Calculated properties

When Li2FeTiO4 (space group Cc) is calculated with r2SCAN+U, the calculated smallest direct band-gap energy E_g,dir is 1.01 eV. We ran HSE06 on Cs6AgCl5 (space group C2/m) and found that its calculated smallest direct band-gap energy E_g,dir is 3.21 eV and its calculated band-gap energy (incl. SOC) is 3.18 eV. We ran HSE06 on CrGeV2O6 (space group R3) and found that its calculated smallest direct band-gap energy E_g,dir is 1.61 eV. We ran HSE06 on BiCu2InSe4 (space group I-42m) and found that its calculated smallest direct band-gap energy E_g,dir is 1.66 eV, its calculated band-gap energy (incl. SOC) is 0.81 eV and its calculated spin-orbit-corrected direct band-gap energy is 1.24 eV. We ran r²SCAN on Ca3PuN4 (space group P2/c) and found that its calculated smallest direct band-gap energy E_g,dir is 0.76 eV and its calculated band-gap energy (incl. SOC) is 0.68 eV. We ran HSE06 on BaBi2O4 (space group R-3m) and found that its calculated smallest direct band-gap energy E_g,dir is 3.58 eV, its calculated band-gap energy (incl. SOC) is 3.01 eV and its calculated spin-orbit-corrected direct band-gap energy is 3.42 eV. We ran HSE06 on Sm2Bi2Ti3O12 (space group I4/mmm) (remark: 4f levels left out) and found that its calculated smallest direct band-gap energy E_g,dir is 4.00 eV, its calculated band-gap energy (incl. SOC) is 3.66 eV and its calculated spin-orbit-corrected direct band-gap energy is 3.98 eV. We ran GW (G0W0@r2SCAN) on spinel ZnGa2O4 and found that its calculated smallest direct band-gap energy E_g,dir is 5.23 eV, its Z_VBM is 0.79, its quasiparticle weight at the conduction band minimum is 0.85, its calculated band-gap energy (incl. SOC) is 4.98 eV and its calculated spin-orbit-corrected direct band-gap energy is 5.23 eV. We ran r2SCAN+rVV10 on C6H18N4O6 (space group P21/c) and found that its calculated smallest direct band-gap energy E_g,dir is 4.17 eV. When Li2SrSiO4 (space group P3121) is calculated with HSE06, the calculated smallest direct band-gap energy E_g,dir is 6.74 eV. When CsAsTe2 (space group P21/c) is calculated with HSE06, the calculated smallest direct band-gap energy E_g,dir is 1.17 eV. We ran HSE06 on Ca2SiF8 (space group C2/m) and found that its calculated smallest direct band-gap energy E_g,dir is 9.57 eV and its calculated band-gap energy (incl. SOC) is 9.57 eV. When In2HfO5 (space group Cmcm) is calculated with HSE06, the calculated smallest direct band-gap energy E_g,dir is 4.16 eV. In the lab, BiOF (P4/nmm) shows a band gap of 3.64 eV (optical gap). In the lab, BiOF (matlockite (PbFCl) type, P4/nmm) shows a band gap of 3.6 eV. When BiOF (space group Pnma) is calculated with HSE06, the calculated smallest direct band-gap energy E_g,dir is 4.45 eV, the calculated band-gap energy (incl. SOC) is 4.12 eV and the calculated spin-orbit-corrected direct band-gap energy is 4.15 eV. We ran r²SCAN on Ba2AgO3 (space group Immm) and found that its calculated smallest direct band-gap energy E_g,dir is 0.27 eV. In experiments on Ca2ZnN2 (I4/mmm), the smallest direct gap is 1.9 eV (crystalline Ca2ZnN2, powder). When Ca2ZnN2 (space group I4/mmm) is calculated with HSE06, the calculated smallest direct band-gap energy E_g,dir is 1.97 eV. Experiment gives ZnTiO3 (R-3) a band gap of 3.06 eV. When ecandrewsite (ZnTiO3) is calculated with HSE06, the calculated smallest direct band-gap energy E_g,dir is 4.79 eV. When Cs2KLuF6 (space group I4/m) is calculated with HSE06, the calculated smallest direct band-gap energy E_g,dir is 8.52 eV, the calculated band-gap energy (incl. SOC) is 8.32 eV and the calculated spin-orbit-corrected direct band-gap energy is 8.32 eV. We ran HSE06 on CsCuZnSe2 (space group Cmme) and found that its calculated smallest direct band-gap energy E_g,dir is 3.26 eV and its calculated band-gap energy (incl. SOC) is 3.02 eV. When Na2PbCeBr8 (space group P2/m) is calculated with r2SCAN+rVV10, the calculated smallest direct band-gap energy E_g,dir is 0.26 eV and the calculated band-gap energy (incl. SOC) is 0.20 eV. We ran HSE06 on RbGe (space group P-43n) and found that its calculated smallest direct band-gap energy E_g,dir is 1.59 eV. We ran HSE06 on GeTeCl (space group P-1) and found that its calculated smallest direct band-gap energy E_g,dir is 1.03 eV, its calculated band-gap energy (incl. SOC) is 0.49 eV and its calculated spin-orbit-corrected direct band-gap energy is 0.98 eV. When NaSrSmCl6 (space group P-31c) is calculated with HSE06 (remark: 4f levels left out), the calculated smallest direct band-gap energy E_g,dir is 6.49 eV. When La6OsO12 (space group R-3) is calculated with HSE06, the calculated smallest direct band-gap energy E_g,dir is 1.52 eV.